Computed values

klockmannite copper monoselenide by r2SCAN meta-GGA -> volume 19.9 Å^3/atom [experimental value: volume = 19.31 Å³/atom (diffraction)]
barium rhodium tin arsenide Ba2Rh6SnAs (R-3) by r2SCAN meta-GGA (remark: metallic, and in good metals electrons carry most of the heat) -> B/G 3.58, longitudinal sound velocity 4.25 km/s, transverse wave speed cT 1.92 km/s, Debye sound velocity vD 2.16 km/s, ΘD 233 K, minimal lattice thermal conductivity (k_min) 0.59 W/m-K
Ta3NbW2 (P4/mmm) by r2SCAN meta-GGA -> lowest optical-branch frequency at the BZ center (negative for an imaginary mode) 62.32 1/cm
ordered Sr0.75Ca0.25HBr (P4mm) by r2SCAN + spin-orbit coupling -> r2SCAN band gap with spin-orbit coupling 4.17 eV
In2Al2PSb3 (P-4m2) by r2SCAN+SOC -> electron effective mass 0.08 m₀
SiTe (Cmc21) by r2SCAN+rVV10 -> E_exf per unit area 19.3 meV Å⁻², exfoliation energy per unit area without the van der Waals term 5.36 meV Å⁻²
titanium rhodium iridium arsenide Ti2RhIrAs2 (Pm), point defect S_As, at (0.12, 0.5, 0.88) on the 1b Wyckoff position by r2SCAN with HSE06 band edges (remark: further charges may be stable) -> transition level ε(0/+) measured from the VBM 1.44 eV, donor ionization energy (0/+) 0.28 eV
ThPuBr6 (R-3) by r2SCAN+rVV10 -> magnetisation μ0M 0.25 T
AlSiSe3 (P-31m), at 300 K by r2SCAN+rVV10 -> median group velocity of heat-carrying phonons along the direction of lowest thermal conductivity 1.9 km/s, median lifetime of the phonons responsible for heat conduction along the hardest heat-flow direction 52 ps
Be3N2 (P63/mmc) by GGA-PBEsol -> hole conductivity effective mass (directional harmonic mean) 0.786 m₀
monoclinic hafnium dioxide, W_Hf–H_i center by r2SCAN meta-GGA -> pairing energy (energy released on pairing) for (W_Hf–H_i)^3+ from W_Hf^2+ + H_i^+ -0.28 eV, pairing energy (energy released on pairing) for (W_Hf–H_i)^2+ from W_Hf^+ + H_i^+ -0.10 eV, pairing energy (energy released on pairing) for (W_Hf–H_i)^+ from W_Hf^0 + H_i^+ 0.22 eV, pairing energy (energy released on pairing) for (W_Hf–H_i)^0 from W_Hf^+ + H_i^- 1.26 eV, pairing energy (energy released on pairing) for (W_Hf–H_i)^- from W_Hf^0 + H_i^- 0.10 eV
V2MoO8 (C2/m) by r2SCAN meta-GGA -> EFG Vzz (V) 3.50 ×10²¹ V/m², (Vxx − Vyy)/Vzz at the V site 0.29, V quadrupolar coupling constant CQ (absolute value) 4.40 MHz, maximum vanadium nuclear quadrupole resonance (NQR) frequency 0.934 MHz, EFG Vzz (Mo) -6.51 ×10²¹ V/m², (Vxx − Vyy)/Vzz at the Mo site 0.57